Simulation summary

According to rMS-RPBEl, a (110)-cut slab of AlCa2Sr (about 8 Å thick, orientation given in the ordered crystal's axes, with scandium in place of the outermost calcium) has a calculated E_gap of 0.00 eV.
At the HSE06 hybrid DFT level, TbAg(C2O4)(SO4)·H2O in C2/m (remark: 4f levels left out) shows a calculated E_gap of 4.63 eV.
According to r²SCAN+D3(BJ)-ATM, ScPd4CuGa2 in P4/mmm has a calculated E_gap of 0.00 eV.
At the HSE06 hybrid DFT level, H9Ir2K3 in P63/mmc shows a calculated E_gap of 3.51 eV.
According to WC, Ruddlesden-Popper Ba2SnO4 in I4/mmm (+1.5% shear strain between [001] and [100]) has a calculated E_gap of 2.81 eV.
According to HSE06 hybrid DFT, Al2InSb3 in I-4m2 has a calculated E_gap of 1.49 eV.
According to r2SCAN meta-GGA, AsScTe in Pnma has a calculated E_gap of 0.30 eV.
According to r²SCAN+U, Ac3GaNi2O9 in P-3m1 has a calculated E_gap of 0.00 eV.
According to r²SCAN+rVV10, Mg(ClO4)2 in P21/c has a calculated E_gap of 6.57 eV.
At the r²SCAN+U level, K3O4U in P2/c shows a calculated E_gap of 2.36 eV.
According to HSE06 hybrid DFT, NaCuI2Br6 in P-1 has a calculated E_gap of 0.48 eV.
At the HSE06 hybrid DFT level, LaPtPb2Si in I4mm (-2.4% uniaxial strain along [110]) shows a calculated E_gap of 0.00 eV.
At the HSE06 hybrid DFT level, AgF6GeLi in P-31c shows a calculated E_gap of 4.62 eV.
According to evGW0@r²SCAN, ScHfTaO6 in P42nm (+4.5% uniaxial strain along [100], other dimensions held) has a calculated E_gap of 5.29 eV.
In experiments on Ca2PbO4 (orthorhombic, Pbam), the band gap is 2.94 eV (powder). According to HSE06 hybrid DFT, Ca2PbO4 (calcium plumbate) in Fmmm has a calculated E_gap of 2.84 eV.
According to HSE06 hybrid DFT, Ag2PbInBr8 in P2/m has a calculated E_gap of 0.00 eV.
In the lab, LaNiO3 (phase not stated) shows a band gap of 0 eV (metallic, no gap). At the HSE06 hybrid DFT level, LaNiO3 in P4/mbm shows a calculated E_gap of 0.00 eV.
According to r²SCAN+U, Ag2FeNpO6 in C2/m has a calculated E_gap of 0.56 eV.
At the HSE06 hybrid DFT level, RaCaSi in P4/nmm shows a calculated E_gap of 0.49 eV.
At the r²SCAN+rVV10 level, BrO2Pa in Cmcm shows a calculated E_gap of 2.61 eV.
According to HSE06 hybrid DFT, Br6CaRb4 in R-3c has a calculated E_gap of 5.54 eV.
In experiments on In2Se3 (α), the band gap is 1.35 eV. At the HSE06 hybrid DFT level, In2Se3 (indium(III) selenide) in Cc shows a calculated E_gap of 1.48 eV.
At the HSE06 hybrid DFT level, Br6Li2Th in P-31m shows a calculated E_gap of 5.34 eV.
At the HSE06 hybrid DFT level, Hf6RuSeTe in P-6 shows a calculated E_gap of 0.00 eV.
According to r2SCAN meta-GGA, Al4CoSc in Cmcm has a calculated E_gap of 0.00 eV.
At the DFT (PBEsol) level, SrCuSi in I41md shows a calculated E_gap of 0.00 eV.
At the HISS level, SSe2Sr3 in P-3m1 (uniaxially strained by +0.5% along [1-100]) shows a calculated E_gap of 3.50 eV.
According to HSE06 hybrid DFT, the (10-10) Pb4S2SeTe surface in R-3m (thickness t = 6.2 Å) has a calculated E_gap of 0.80 eV.
According to HSEsol, the (110) surface of Ag4Cu3 in C2/m (10.9 Å film) has a calculated E_gap of 0.00 eV.
According to r2SCAN meta-GGA, ErLi2S4Tm in P2/m (remark: 4f levels left out) has a calculated E_gap of 2.43 eV.
According to HSE06 hybrid DFT, CoCrO6Pt in C2/c has a calculated E_gap of 0.00 eV.
At the HSE06 hybrid DFT level, CuF6GaNa in P-31c shows a calculated E_gap of 4.46 eV.